ScGeSbS<sub>4</sub> in R3m by SCAN -> calculated smallest valence-to-conduction band gap at the same k-point 0.672 eV
wurtzite-derived Zn<sub>2</sub>PN<sub>3</sub>, +2.4% strain along [100], no Poisson relaxation by HSE06 hybrid DFT -> calculated smallest valence-to-conduction band gap at the same k-point 4.851 eV, strain energy per atom 6.371 meV/atom, uniaxial stress (+ tensile, − compressive) 7.976 GPa
Pb<sub>3</sub>SSe<sub>2</sub> in P-3m1 by PBE0 -> calculated smallest valence-to-conduction band gap at the same k-point 1.242 eV
ordered Pb<sub>2</sub>HgSe<sub>2</sub>Te<sub>0.5</sub>S<sub>0.5</sub> in Cm by HSE12 -> calculated smallest valence-to-conduction band gap at the same k-point 1.219 eV, hole eff. mass (directional harmonic avg.) 0.379 m_e
InGa<sub>2</sub>BP<sub>4</sub> in R3m, (0001) plane strained biaxially by -0.5% by HISS -> calculated smallest valence-to-conduction band gap at the same k-point 1.295 eV, strain energy per atom 0.617 meV/atom, avg. in-plane stress (+ = tension) -1.047 GPa
ScFBrI in R3m by vdW-DF-C09 -> calculated smallest valence-to-conduction band gap at the same k-point 1.528 eV
GeSi3 in I-42d, +3% uniaxial strain along [100], other dimensions held by LC-ωPBE -> calculated smallest valence-to-conduction band gap at the same k-point 5.167 eV, strain energy per atom 10.30 meV/atom, uniaxial stress (+ tensile, − compressive) 5.445 GPa
Ba<sub>2</sub>TlTaO<sub>6</sub> in Fm-3m by HSE06 hybrid DFT -> calculated smallest valence-to-conduction band gap at the same k-point 4.179 eV
ordered FrZn<sub>0.5</sub>Cd<sub>0.5</sub>As in P-6m2 by HSE06 hybrid DFT -> calculated smallest valence-to-conduction band gap at the same k-point 0.156 eV
KVCl<sub>6</sub> in F-43m, [111] axis strained uniaxially by -2% by HSE06 hybrid DFT -> calculated smallest valence-to-conduction band gap at the same k-point 1.999 eV, strain energy per atom 0.330 meV/atom, uniaxial stress (+ tensile, − compressive) -0.159 GPa
β-Al<sub>2</sub>TiO<sub>5</sub>, under biaxial strain of +1.5% in the (100) plane, other dimensions fixed by DD-r2SCANH -> calculated smallest valence-to-conduction band gap at the same k-point 6.136 eV
lithium niobate-type MgTiO<sub>3</sub>, [11-20] axis strained uniaxially by +1% by TASK -> calculated smallest valence-to-conduction band gap at the same k-point 4.510 eV [experimental value: unstrained MgTiO3 (geikielite, R-3): band gap 3.7 eV]
Li2TaNbO6 in R3 by GW (G0W0@r2SCAN) -> calculated smallest valence-to-conduction band gap at the same k-point 5.328 eV
C<sub>10</sub>H<sub>10</sub>O<sub>4</sub>S<sub>2</sub> in P-1, at 4 GPa by SCAN -> calculated smallest valence-to-conduction band gap at the same k-point 3.229 eV
Sn<sub>2</sub>BiSbTe<sub>5</sub> in R3m by BEEF-vdW (remark: doubtful: the gap is so narrow that the bands may be crossed or inverted) -> calculated smallest valence-to-conduction band gap at the same k-point 0.152 eV
NaBeAs in P6<sub>3</sub>/mmc, (10-10) plane strained biaxially by +1% by HSE12s -> calculated smallest valence-to-conduction band gap at the same k-point 2.074 eV
Hf<sub>2</sub>CN<sub>4</sub> in P-3m1, (11-20)-oriented surface, t<sub>film</sub> = 5.3 Å by mTASK -> calculated smallest valence-to-conduction band gap at the same k-point 3.102 eV
CaCu<sub>2</sub>O<sub>3</sub> in Pmmn, (100)-oriented surface, t<sub>film</sub> = 4.1 Å by HSE06 hybrid DFT -> calculated smallest valence-to-conduction band gap at the same k-point 1.120 eV
ZnPb<sub>3</sub>S<sub>2</sub>Se<sub>2</sub> in Pmm2 by vdW-DF2 -> calculated smallest valence-to-conduction band gap at the same k-point 0.641 eV
LaTaN<sub>2</sub>O in Fmm2 by HSE06 hybrid DFT -> calculated smallest valence-to-conduction band gap at the same k-point 2.647 eV [experimental value: LaTaN2O (alloy, Imma): band gap 2.0 eV (optical measurement)]
KRb₄CuO₂Se in P4/mmm, #123 by vdW-DF3-opt1 -> calculated smallest valence-to-conduction band gap at the same k-point 0.875 eV
ordered NaIn<sub>0.5</sub>Ga<sub>0.5</sub>H<sub>2</sub> in Amm2 by DSH -> calculated smallest valence-to-conduction band gap at the same k-point 1.940 eV
NiCdF<sub>6</sub> in R-3, [0001] axis strained uniaxially by -1% by r2SCAN meta-GGA -> calculated smallest valence-to-conduction band gap at the same k-point 2.037 eV
CdPbGeO<sub>4</sub> in Pmc2<sub>1</sub> by HSE06 hybrid DFT (remark: doubtful) -> calculated smallest valence-to-conduction band gap at the same k-point 0.337 eV
KLa<sub>2</sub>F<sub>7</sub> in Cmmm by DFT (PBEsol) -> calculated smallest valence-to-conduction band gap at the same k-point 6.092 eV
CsNaCdTe<sub>2</sub> in I-4m2 by r2SCAN meta-GGA -> calculated smallest valence-to-conduction band gap at the same k-point 1.674 eV
Cs6OSe2 in P-3m1, at 1 GPa by RS-DDH -> calculated smallest valence-to-conduction band gap at the same k-point 3.588 eV
BPO<sub>4</sub> in F-43m by HISS+SOC -> calculated smallest valence-to-conduction band gap at the same k-point 8.593 eV
SnO<sub>2</sub> in Ima2 by N12 -> calculated smallest valence-to-conduction band gap at the same k-point 2.532 eV [experimental value: SnO2 (rutile, P42/mnm): band gap 3.5 eV]
Sc2Te2Se in Cc by GW (G0W0@HSE06) -> calculated smallest valence-to-conduction band gap at the same k-point 1.752 eV
KTlO in C2/m by GW (G0W0@HSE06) -> calculated smallest valence-to-conduction band gap at the same k-point 2.978 eV
cristobalite-type AlPO4 in I-4, -3% biaxial strain in the (001) plane, other dimensions held by HSE06 hybrid DFT -> calculated smallest valence-to-conduction band gap at the same k-point 7.762 eV, strain energy per atom 4.760 meV/atom, avg. in-plane stress (+ = tension) -1.315 GPa